When a random alloy of Y0.375Gd0.625TiO3 in Pnma is calculated with HSE06, the computed energy gap is 2.10 eV. When Ni6MnCo2 in #12 is calculated with HSE06, the computed energy gap is 0.00 eV. When LiNa2AsSe4 in #82 is calculated with HSE06, the computed energy gap is 1.99 eV. When SrMgCuSi2 in I-4m2 is calculated with r2SCAN, the computed energy gap is 0.00 eV. When Mg3Rh3Bi in R-3m is calculated with HSE06, the computed energy gap is 0.00 eV. When Ce2CoTiS5 in Cmc21 is calculated with HSE06, the computed energy gap is 0.69 eV. We ran r2SCAN on a (11-20) surface slab of In2AgNi2 (~9 Å thick, outermost Ag replaced by Pd) and found that its computed energy gap is 0.00 eV. We ran HSE06 on W26S53 in #1 and found that its computed energy gap is 1.80 eV. We ran HSE06 on BaCu4As2 in R-3m and found that its computed energy gap is 0.00 eV. We ran r2SCAN on the (100) facet of OsCeSi3 in #107 (12.5 Å thick film) and found that its computed energy gap is 0.00 eV. When SnNiF6 in #148 (at 5 GPa) is calculated with HSEsol, the computed energy gap is 5.25 eV. When ZnCd3Se4 in #121 is calculated with HSE06, the computed energy gap is 1.65 eV. When AlBa3HO4 in #62 is calculated with r2SCAN+rVV10, the computed energy gap is 4.50 eV. When V7P6O24 in #2 is calculated with HSE06, the computed energy gap is 1.29 eV. We ran r2SCAN+D3 on KB6 in #221 and found that its computed energy gap is 0.00 eV. We ran DD-r2SCANH with spin-orbit coupling on YCsP4O12 in #15 and found that its computed energy gap is 9.85 eV. When V4Ba3O13 in #15 is calculated with an optimally tuned hybrid with spin-orbit coupling, the computed energy gap is 5.48 eV. When CuFeCrSe4 in P4122 is calculated with HSE06, the computed energy gap is 0.00 eV. When Sc2TeSe2 in Immm is calculated with HSE06, the computed energy gap is 1.33 eV. When Pt2Mg5Y in #71 is calculated with r2SCAN, the computed energy gap is 0.00 eV. When InSe2O5F in #20 is calculated with HSE06, the computed energy gap is 4.79 eV. When Mo2KS4 in #3 is calculated with r2SCAN, the computed energy gap is 0.28 eV. Experiment gives CdSiAs2 (I-42d) a band gap of 1.55 eV. We ran DD-RSH-CAM with spin-orbit coupling on chalcopyrite CdSiAs2 and found that its computed energy gap is 1.55 eV. When Al3ZnMg3Ge2 in #189 is calculated with HSE06, the computed energy gap is 0.00 eV. When TiCo2Ge in Fm-3m (+2% biaxial strain in the (110) plane, other dimensions held) is calculated with PBEsol+DMFT, the computed energy gap is 0.00 eV. In the lab, Se (P3121) at ambient pressure shows a band gap of 1.86 eV. We ran LDA on Se in #166 (at 1.5 GPa) and found that its computed energy gap is 0.00 eV. When bulk RhSc3 (phase not stated) is measured, the band gap is 0 eV (a metal, no gap). We ran PBEsol on the (010) facet of RhSc3 in #62 (12.6 Å thick film) and found that its computed energy gap is 0.00 eV. We ran rMS-RPBEl on Cs2Rb2AuBr3 in Cmmm and found that its computed energy gap is 3.90 eV. We ran PBEsol+DMFT on Co8WNb2Ta in #156 and found that its computed energy gap is 0.00 eV. When Hg2CuBSe4 in #121 is calculated with r2SCAN, the computed energy gap is 0.10 eV. We ran HSE06 on LiMoO6P in #60 and found that its computed energy gap is 4.04 eV. We ran HSE06 on InPdCu in #12 and found that its computed energy gap is 0.00 eV.